{"compound": "tetragonal CoGa₃", "space_group": "No. 136", "method": "DFT (r2SCAN)", "Co 3d PDOS at EF (states/eV/Co atom)": 0.38, "Ga 4s PDOS at EF (states/eV/Ga atom)": 0.021, "Ga 4p PDOS at EF (states/eV/Ga atom)": 0.11}
{"compound": "tetragonal Ti₅Au₂Al", "space_group": "No. 139", "method": "DFT (r2SCAN)", "density of states at the Fermi level with spin-orbit coupling [per eV per atom]": 0.50}
{"compound": "rutile vanadium dioxide", "space_group": "No. 136", "method": "vdW-DF-cx", "volume [A^3/atom]": 10, "experimental value": "volume 9.77 Å³/atom (diffraction)"}
{"compound": "hexagonal SrNb₄O₁₁", "space_group": "No. 182", "system": "electrons", "method": "HSE06+SOC", "thermopower S with 1e+18 carriers/cm³ at 600 K [μV/K]": -777, "thermopower S with 1e+19 carriers/cm³ at 600 K [μV/K]": -579, "thermopower S with 1e+20 carriers/cm³ at 600 K [μV/K]": -382, "thermopower S with 1e+21 carriers/cm³ at 600 K [μV/K]": -191}
{"compound": "Zn2Al2Se5", "space_group": "P21", "system": "As on Se's site", "method": "r2SCAN, against HSE06's band edges", "acceptor ionization energy [eV]": 0.51, "deepest defect level measured from the nearest band edge [eV]": 0.51, "acceptor PL peak energy [eV]": 2.02, "classical capture barrier height in the configuration coordinate diagram [eV]": 2.59}
{"compound": "tetragonal La₆YAl", "space_group": "No. 123", "method": "DFT (r2SCAN)", "number of electrons in occupied 5d states per La atom": 2.3, "mean energy of the filled lanthanum 5d states measured from the Fermi level [eV]": -0.96, "number of electrons in occupied 4f states per La atom": 0.1, "mean energy of the filled lanthanum 4f states measured from the Fermi level [eV]": -0.63, "number of electrons in occupied 4d states per Y atom": 1.8, "mean energy of the filled yttrium 4d states measured from the Fermi level [eV]": -0.77}
{"compound": "Ba2Nb5O9", "space_group": "P4/mmm", "method": "DFT (r2SCAN)", "⟨V_Bader⟩(Ba) [Å³]": 21.8, "⟨V_Bader⟩(Nb) [Å³]": 12.0, "⟨V_Bader⟩(O) [Å³]": 12.3}
{"compound": "orthorhombic NbVMo₄", "space_group": "No. 65", "method": "WC+SOC", "DOS within ~0.2 eV of EF [states/eV per atom]": 0.514}
{"compound": "trigonal RbMoTeO₆", "space_group": "No. 149", "method": "LDA+SOC", "DOS within ~0.2 eV of EF [states/eV per atom]": 0.207}
{"compound": "orthorhombic WPd₆Cu₅", "space_group": "No. 65", "method": "DFT (r2SCAN)", "imaginary part of the interband dielectric function at 0.5 eV": 47, "imaginary part of the interband dielectric function at 0.75 eV": 41, "imaginary part of the interband dielectric function at 1 eV": 47, "imaginary part of the interband dielectric function at 1.25 eV": 56, "imaginary part of the interband dielectric function at 1.5 eV": 46, "imaginary part of the interband dielectric function at 2 eV": 37}
{"compound": "Ti2MnFe3", "space_group": "P63/mmc", "method": "DFT (r2SCAN)", "unscreened Drude plasma energy [eV]": 2.63, "lowest plasmon energy [eV]": 9.60, "plasmonic quality factor −ε1/ε2 at 633 nm": 0.04, "solar absorptivity of the opaque material [%]": 40, "visible light transmittance of a 10 nm film [%]": 17, "width of the hyperbolic region [eV]": 0.00}
{"compound": "orthorhombic La₃Fe₂Ga₉", "space_group": "No. 71", "method": "DFT (r2SCAN)", "elastic constant C11 [GPa]": 158, "elastic constant C12 [GPa]": 51.3, "elastic constant C13 [GPa]": 48.1, "elastic constant C22 [GPa]": 98.1, "elastic constant C23 [GPa]": 52.0, "elastic constant C33 [GPa]": 131}